triclinic GaPSeS<sub>3</sub> (space group P1) by r2SCAN (remark: signs depend on the cell's orientation) → piezoelectric charge constant (d<sub>31</sub>) -2.1 pC/N, piezoelectric charge constant (d<sub>32</sub>) 1.5 pC/N, piezoelectric charge constant (d<sub>33</sub>) 1.3 pC/N, piezoelectric charge constant (d<sub>34</sub>) 1.7 pC/N, piezoelectric charge constant (d<sub>35</sub>) 1.0 pC/N, piezoelectric charge constant (d<sub>36</sub>) -7.2 pC/N
4H-PbI<sub>2</sub> by HSE06+D3 → computed smallest direct band-gap energy E<sub>g</sub>,dir 2.82 eV, bandgap calculated with spin–orbit coupling (SOC) 1.93 eV, density ρ 6.33 g/cc, energy relative to competing phases -672 meV per atom [lab value: PbI2 (P-3m1): density = 6.2 g/cm³ (300 K); PbI2 (P63mc): band gap = 2.49 eV (nanostructure, 27 nm, 4 K, band-edge exciton photoluminescence peak wavelength), band gap = 2.54 eV (nanostructure, 6 nm, 4 K, band-edge exciton photoluminescence peak wavelength)]
tetragonal InMg<sub>8</sub> (space group I4/mmm), N<sub>i</sub>[0], 27-site supercell, μ_Mg at the Mg-rich limit by MACE-MPA-0 (machine-learned potential) → E<sub>f</sub> -1.34 eV
SnGe2Si (space group I-42d), (100) surface by r2SCAN → surface energy γ 1.00 J m-2
cubic IrRhTi<sub>2</sub> (space group Fm-3m) by r2SCAN → DOS at the Fermi level 0.90 per eV per atom
cubic Sn<sub>12</sub>Pd<sub>4</sub>Ca (space group Im-3) by r2SCAN → spectral position of the reflectivity minimum 670 nm, reflectance at the dip minimum 63 %
tetragonal CuNa<sub>5</sub>O<sub>2</sub>S (space group P4/mmm) by r2SCAN → low-frequency dielectric constant 8.0
rhombohedral Cd<sub>3</sub>Zn<sub>3</sub>Co<sub>2</sub>Mg<sub>4</sub> (space group R-3m), 1/1 superlattice by HSE06 (remark: doubtful: it includes the strain energy of another functional's geometry) → formation energy -0.04 eV atom⁻¹
perovskite MnTbO<sub>3</sub> by r2SCAN+D3 → V/N 11.2 Å^3/atom [lab value: volume = 11.49 Å³/atom (diffraction)]
tetragonal InAgZr<sub>2</sub> (space group P4/mmm) by r2SCAN → Zr–Ag nearest-neighbor distance 3.01 Å, Zr–In nearest-neighbor distance 3.12 Å
hexagonal ZnMg<sub>8</sub>N<sub>6</sub> (space group P6<sub>3</sub>/mcm) by r2SCAN → Fröhlich polaron constant α of conduction electrons 0.779, polaron binding energy E<sub>pol</sub> (electron) 49 meV, polaron-renormalized electron effective mass 0.22 m0, average LO phonon energy 62 meV
ZrW2O7 (space group Pc) by r2SCAN+rVV10 → magnetization M 0.01 μ_B/atom